[PET-MAD-S 1.6 (machine-learned potential)] Hf2TiC3 [P-3m1]: lowest optical-branch frequency at the BZ center (negative for an imaginary mode) = 107.6 cm-1
[PBEsol] AgCuSn2 [P3m1]: lowest optical-branch frequency at the BZ center (negative for an imaginary mode) = 32.00 cm-1
[r2SCAN] tetragonal HfTiCN [P4/mmm]: lowest optical-branch frequency at the BZ center (negative for an imaginary mode) = 224.1 cm-1
[PBEsol] La2O2Te [I4/mmm]: lowest optical-branch frequency at the BZ center (negative for an imaginary mode) = 76.22 cm-1, orientation-averaged phonon thermal conductivity at 300 K = 8.092 W/m·K, κL (⊥ c, 300 K) = 9.936 W/m·K, c-axis lattice thermal conductivity at 300 K = 4.404 W/m·K, Tr(κL)/3 at 300 K with zero isotopic mass variance = 8.325 W/m·K
[PBEsol] Zr2HfN3 [P-3m1]: lowest optical-branch frequency at the BZ center (negative for an imaginary mode) = 124.4 cm-1, phonon contribution to the basal-plane electrical resistivity at 300 K = 12.11 micro-ohm cm, e-ph resistivity at 300 K (I ∥ c) = 12.78 micro-ohm cm, electron-phonon mass enhancement parameter λ = 0.679, average distance an electron travels between collisions at 300 K = 6.067 nm
[MACE-MPA-0 (machine-learned potential)] tetragonal TiAgCuW [P4mm]: lowest optical-branch frequency at the BZ center (negative for an imaginary mode) = 64.04 cm-1
[PBEsol] hcp Ag, at 4.5 gigapascals: lowest optical-branch frequency at the BZ center (negative for an imaginary mode) = 74.15 cm-1, phonon contribution to the basal-plane electrical resistivity at 300 K = 1.806 micro-ohm cm, e-ph resistivity at 300 K (I ∥ c) = 1.726 micro-ohm cm, electron-phonon mass enhancement parameter λ = 0.134, average distance an electron travels between collisions at 300 K = 48.36 nm; vs measured: Ag (Fm-3m) at ambient pressure: electron–phonon coupling constant = 0.11 (tunnelling); Ag (cubic, Fm-3m) at ambient pressure: resistivity = 1.59 μΩ cm (293 K); Ag (fcc, Fm-3m) at ambient pressure: resistivity = 1.6 μΩ cm (293 K)
[PET-OMAD-S (machine-learned potential)] tetragonal WVN [P4/nmm]: lowest optical-branch frequency at the BZ center (negative for an imaginary mode) = 112.4 cm-1
[PBEsol] cubic SrF2, +1.5% (110) biaxial strain: lowest optical-branch frequency at the BZ center (negative for an imaginary mode) = 196.9 cm-1, orientation-averaged phonon thermal conductivity at 300 K = 6.743 W/m·K, Tr(κL)/3 at 300 K with zero isotopic mass variance = 6.751 W/m·K; vs measured: unstrained SrF2 (cubic, Fm-3m): thermal conductivity = 8.3 W/(m K) (single crystal, 300 K)
[PBEsol] Ga2Cu [P-3m1]: lowest optical-branch frequency at the BZ center (negative for an imaginary mode) = 76.52 cm-1
[PET-OMat-S (machine-learned potential)] B2 IrAl [Pm-3m], -1% biaxial strain in the (001) plane: lowest optical-branch frequency at the BZ center (negative for an imaginary mode) = 282.5 cm-1
[PBE] PbF2 [Fm-3m]: lowest optical-branch frequency at the BZ center (negative for an imaginary mode) = 94.13 cm-1, ⟨ε∞⟩ = 3.283, polarization-averaged long-wavelength refractive index = 1.812, birefringence Δn (ne − no) = 0.000; vs measured: electronic permittivity = 2.9 (fluorite, approximate value), refractive index = 1.73 (cubic, at 2000 nm)
[PET-OMat-S (machine-learned potential)] rhombohedral Ni3Hf2S2 [R-3m]: lowest optical-branch frequency at the BZ center (negative for an imaginary mode) = -44.87 cm-1
[PBEsol] PtRhCu6 [P-6m2]: lowest optical-branch frequency at the BZ center (negative for an imaginary mode) = 70.62 cm-1, phonon contribution to the basal-plane electrical resistivity at 300 K = 8.712 micro-ohm cm, e-ph resistivity at 300 K (I ∥ c) = 10.08 micro-ohm cm, electron-phonon mass enhancement parameter λ = 0.158, average distance an electron travels between collisions at 300 K = 13.62 nm
[PBE+D3(BJ)] rhombohedral ScSbSTe2 [R3m]: lowest optical-branch frequency at the BZ center (negative for an imaginary mode) = 57.42 cm-1
[PBEsol] cubic Co2P [Fm-3m]: lowest optical-branch frequency at the BZ center (negative for an imaginary mode) = 308.9 cm-1, electron-phonon mass enhancement parameter λ = 0.160, average distance an electron travels between collisions at 300 K = 17.29 nm
[PBEsol] marcasite-type FeSe2 [Pnnm], at 2 gigapascals: lowest optical-branch frequency at the BZ center (negative for an imaginary mode) = 150.7 cm-1, orientation-averaged phonon thermal conductivity at 300 K = 32.95 W/m·K, Tr(κL)/3 at 300 K with zero isotopic mass variance = 39.22 W/m·K; vs measured: FeSe2 (Pnnm) at ambient pressure: thermal conductivity = 7.96 W/(m K) (polycrystal, 99.7% dense, 300 K, less the electrons' part, laser flash)
[SevenNet-0 (machine-learned potential)] cubic BeWO4 [F-43m]: lowest optical-branch frequency at the BZ center (negative for an imaginary mode) = -36.64 cm-1
[PBEsol] tetragonal Hf2Pd [I4/mmm], -0.5% (001) biaxial strain: lowest optical-branch frequency at the BZ center (negative for an imaginary mode) = 116.4 cm-1, phonon contribution to the basal-plane electrical resistivity at 300 K = 15.30 micro-ohm cm, e-ph resistivity at 300 K (I ∥ c) = 17.29 micro-ohm cm, electron-phonon mass enhancement parameter λ = 0.335, average distance an electron travels between collisions at 300 K = 8.817 nm
[SevenNet-l3i5 (machine-learned potential)] trigonal Mo2TaC2N [P-3m1]: lowest optical-branch frequency at the BZ center (negative for an imaginary mode) = -227.7 cm-1
[CHGNet 0.3.0 (machine-learned potential)] alpha-WC: lowest optical-branch frequency at the BZ center (negative for an imaginary mode) = 373.1 cm-1
[PBEsol] B2NP [P3m1], at 3 GPa: lowest optical-branch frequency at the BZ center (negative for an imaginary mode) = 264.9 cm-1
[PBEsol] K3AuO [Pm-3m]: lowest optical-branch frequency at the BZ center (negative for an imaginary mode) = 45.58 cm-1
[PBEsol] HfTaCu2 [P-6m2]: lowest optical-branch frequency at the BZ center (negative for an imaginary mode) = 47.80 cm-1
[PBE] rhombohedral AgFeC2O6 [R-3] (remark: not the ground state): lowest optical-branch frequency at the BZ center (negative for an imaginary mode) = 92.34 cm-1
[PBEsol] LiNi2Sn [Fm-3m]: lowest optical-branch frequency at the BZ center (negative for an imaginary mode) = 156.2 cm-1
[PET-OMat-S (machine-learned potential)] orthorhombic AgCo2Ni [Pmm2]: lowest optical-branch frequency at the BZ center (negative for an imaginary mode) = 97.12 cm-1
[PET-MAD-S 1.6 (machine-learned potential)] tetragonal ordered Sc0.25Ga0.25Al0.5N [P4mm]: lowest optical-branch frequency at the BZ center (negative for an imaginary mode) = 151.6 cm-1
[PBEsol] hexagonal ZrN [P6_3/mmc], -0.8% (0001) biaxial strain: lowest optical-branch frequency at the BZ center (negative for an imaginary mode) = 183.9 cm-1
[PET-OMAD-S (machine-learned potential)] xenotime-type LuPO4, at 3 gigapascals: lowest optical-branch frequency at the BZ center (negative for an imaginary mode) = 67.37 cm-1
[PET-OMat-S (machine-learned potential)] trigonal CdZrNSb [P3m1]: lowest optical-branch frequency at the BZ center (negative for an imaginary mode) = 50.11 cm-1
[rigid-ion Morse (force field)] cassiterite (SnO2), -2% (001) biaxial strain: lowest optical-branch frequency at the BZ center (negative for an imaginary mode) = 148.8 cm-1